Computed values

Compound; Symmetry; Case; measured; Method; Mean atomic volume [Å3/atom]
cubic Cs2SnBr6; -; -; -; r²SCAN+rVV10; 34.8
LiVPtHg; F-43m; -; -; DFT (LDA); 14.5
AuZn6Ga2; Immm; -; -; DFT-r2SCAN; 17.5
Ba5ZnIn4; P4/mmm; -; -; DFT-r2SCAN; 37.8
monoclinic perovskite BiMnO3; C2/c; moments aligned ferromagnetically; -; DFT-PBEsol; 11.9
BaPdSe2O6; C2/c; -; -; SevenNet-l3i5 (machine-learned potential); 18.0
Th2B2C3; Pnnm; -; -; DFT-r2SCAN; 13.7
Na3CaMg3AlF14; R-3m; -; volume 11.84 Å³/atom (diffraction); DFT-r2SCAN; 11.8